According to r2SCAN+rVV10 with HSE06 band edges, fluorine on the selenium site in NbCu2AgSe4 (P-42m) has a ZPL energy for hole capture by the 0 charge state of 1.28 eV, a Franck-Condon shift d_FC for capture of a hole by a center of charge 0 of 0.24 eV, an avg. phonon energy (h⁺ capture at q = 0) of 23 meV, a S (Huang–Rhys, lower bound) for h⁺ capture at q = 0 of 10.4, a classical barrier height E_b for nonradiative h⁺ capture at q = 0 of 1.10 eV and an E_em (radiative h⁺ capture, initial charge 0) of 1.04 eV.
At the DFT-r2SCAN level, AgCu4Zr (F-43m) shows an EFG V_zz (Zr) of 0.00 ×10²¹ V/m², an EFG V_zz (Cu) of -5.29 ×10²¹ V/m², an EFG asymmetry (Cu) of 0.00, a Cu quadrupolar coupling constant C_Q (absolute value) of 28.2 MHz, a highest Cu NQR frequency of 14.1 MHz and an EFG V_zz (Ag) of 0.00 ×10²¹ V/m².
At the r2SCAN+rVV10 level, Cu2Mg2Ca3Sb4 (P-3m1) (at 600 K) shows a wavenumber below which modes carry 50% of the heat in a polycrystal with 100 nm grains of 59 cm^-1 and a wavenumber below which modes carry 90% of the heat in a polycrystal with 100 nm grains of 113 cm^-1.
According to PBEsol+DMFT, Ni3PtFe2 (R-3m) has a maximum PM-phase persistent d-shell moment of 2.407 μ_B and a max. d-shell μ_inst of 2.691 μ_B.
According to DFT-r2SCAN, PtTiZr2N (P4/mmm) has a mean atoms-in-molecules (AIM) charge on Zr of 1.66 e, a mean atoms-in-molecules (AIM) charge on Ti of 1.33 e, a mean atoms-in-molecules (AIM) charge on Pt of -2.63 e and a mean atoms-in-molecules (AIM) charge on N of -2.04 e.
According to DFT-HSE06, HfZrTi2N4 (I4/mmm) has a calculated energy band gap of 0.00 eV.
According to DFT-r2SCAN, Cs2ZrP2O8 (P-3m1) has a pressure coefficient of the band gap dE_g/dP of 55.1 meV/GPa, a calculated band gap volume deformation potential of -2.80 eV, a calculated hydrostatic deformation potential of the lowest direct gap (dE/d ln V) of -2.82 eV and a bulk modulus B of 50.8 GPa.
At the r2SCAN+rVV10 level, Hf4CO (P-3m1) shows a formation energy per atom of -1.30 eV atom⁻¹.
According to BEEF-vdW, tetragonal zircon BVO (I41/amd) has an isotropic shear modulus of 34.5 GPa, an isotropic Young's modulus of 93.0 GPa, a ν_iso of 0.350, a C11 of 168 GPa, a C12 of 37.1 GPa and a C13 of 77.4 GPa.
According to r2SCAN+U, NpS2O8 (C2/m) has a depth of the other spin channel's band edge below the valence band maximum of 0.23 eV and a spin splitting between the conduction band edges of 1.09 eV.
According to r2SCAN+rVV10, Sb2Te2Se on MoSi2N4 has a binding energy E_b of 16.2 meV/Å^2, an interfacial distance of 3.54 Å and a potential step due to the interface dipole of 0.127 eV.
According to HSE06+SOC, holes in KSb2 (C2/m) has an absolute Seebeck coefficient S(T = 900 K) at doping level N = 1e+18 cm⁻³ of -94 μV K⁻¹, an absolute Seebeck coefficient S(T = 900 K) at doping level N = 1e+19 cm⁻³ of 391 μV K⁻¹, an absolute Seebeck coefficient S(T = 900 K) at doping level N = 1e+20 cm⁻³ of 298 μV K⁻¹ and an absolute Seebeck coefficient S(T = 900 K) at doping level N = 1e+21 cm⁻³ of 102 μV K⁻¹.
According to r2SCAN+rVV10, ordered WSe0.5S1.5 (P-6m2) has a splitting of the top two valence bands of 0.02 eV.
At the vdW-DF3-opt2 level, K2NiF4-type Rb2MgF4 (I4/mmm) (+3% uniaxial strain along [100]) (remark: without LO-TO splitting) shows an ω_max(Γ) of 443 cm^-1.
At the DFT-r2SCAN level, Al4Ag2Ba (Cmmm) shows a mean atoms-in-molecules (AIM) charge on Ba of 1.23 e, a mean atoms-in-molecules (AIM) charge on Ag of -1.29 e and a mean atoms-in-molecules (AIM) charge on Al of 0.34 e.
At the DFT-r2SCAN level, ScB3F12 (P63/m) shows a first-neighbor distance r(B–F) of 1.32 Å and a first-neighbor distance r(Sc–F) of 2.11 Å.
According to DFT-r2SCAN, Y2Pt7Al12 (P-6) has an orbital-resolved DOS at E_F for Y 4d (eV⁻¹ per Y atom) of 0.38, an orbital-resolved DOS at E_F for Pt 5d (eV⁻¹ per Pt atom) of 0.11 and an orbital-resolved DOS at E_F for Al 3p (eV⁻¹ per Al atom) of 0.15.
At the AM05 level, a neutral tellurium-on-antimony antisite in AuSbTe2 (Cmmm) (32-atom cell) shows a density of electronic states g(E) within roughly 0.4 eV on either side of the Fermi level of 0.492 states/eV per atom.
According to DFT-r2SCAN, LaGeSi (I-4m2) has a N(E_F) of 0.51 per eV per atom.
According to DFT-r2SCAN, spinel CdIn2O4 (Fd-3m) has a formation energy per atom of -1.70 eV atom⁻¹.
According to r2SCAN+rVV10, amorphous GeSiTe (atomic ratio Ge:Si:Te = 12:31:57) (remark: a learned potential made the glass) has a mass density of 4.463 g cm⁻³, a modulus of elasticity of 21.409 GPa, a mean coordination of 2.843, an average bond distance of 2.547 Å and a formation energy E_f of 0.038 eV atom⁻¹.
According to DFT-r2SCAN, Fe2GdGe2 (I4/mmm) has a saturation magnetic polarisation J_s of 1.71 T and a spin polarisation at the Fermi level of -5 %.
At the HSEsol level, rhombohedral aluminum carbide (R-3m) shows a calculated energy band gap of 2.12 eV. Experiment gives it a band gap of 2.3 eV (single crystal, optical absorption).
According to r2SCAN+rVV10, SrIn2As2 (P63/mmc) has a √⟨u_c²⟩ of Sr at 298 K of 0.109 Å, a root-mean-square displacement of strontium perpendicular to the c axis at 298 K of 0.097 Å, a √⟨u_c²⟩ of In at 298 K of 0.100 Å, a root-mean-square displacement of indium perpendicular to the c axis at 298 K of 0.105 Å, a √⟨u_c²⟩ of As at 298 K of 0.104 Å and a root-mean-square displacement of arsenic perpendicular to the c axis at 298 K of 0.091 Å.
According to DFT-r2SCAN, InCo2Y2 (C2/c) has a N(E_F) of 0.83 per eV per atom.
According to DFT-PBEsol, a (010) slab of Zn4HgS2Te3 (Cm) (4.1 Å film) has an E_vac − E_VBM of 5.56 eV.
According to r2SCAN+SOC, ZnCaBaSb2 (Cmc21) (remark: The undoped crystal's own electrons and holes change the coefficient by 10 μV/K or more up to 10¹⁸ per cm³ at 300 K, up to 10¹⁹ at 600 K and up to 10¹⁹ at 900 K, and the second set's often at heavier doping and lower temperature too. Those values, of which some even have their sign reversed, hang on the gap, and on giving electrons and holes the same relaxation time. r2SCAN usually makes a gap too narrow. HSE06 gives these bands a gap of 0.36 eV) has an intrinsic Seebeck coefficient at room temperature of -34 μV K⁻¹, an intrinsic Seebeck coefficient at 600 K of -37 μV K⁻¹ and an intrinsic Seebeck coefficient at 900 K of -36 μV K⁻¹.
At the r2SCAN+rVV10 with HSE06 band edges level, Na vacancy in K6Na3GaSb4 (P63/mmc) (remark: further charges may be stable) shows a luminescence band width at room temperature for capture of an electron by the defect with charge 0 of 0.36 eV.
According to r2SCAN with HSE06 band edges, boron on the carbon site in Al2CS (P-4m2) (in the growth that favours it most) (remark: further charges may be stable) has an energy of formation for net charge 0 with the electron chemical potential at the VBM of 1.81 eV and an energy of formation for net charge -1 with the electron chemical potential at the VBM of 3.49 eV.
At the DFT-r2SCAN level, Cs4PaO2(CO3)3 (C2/c) shows a net magnetization of 0.05 μB per atom.
According to DFT-r2SCAN, N2H8NaInF6 (Fm-3m) has a V/N of 8.8 Å3/atom.
According to r2SCAN+U, Sn2PuInBr8 (P-1) has an on-site magnetic moment m_Pu of 4.82 μ_B.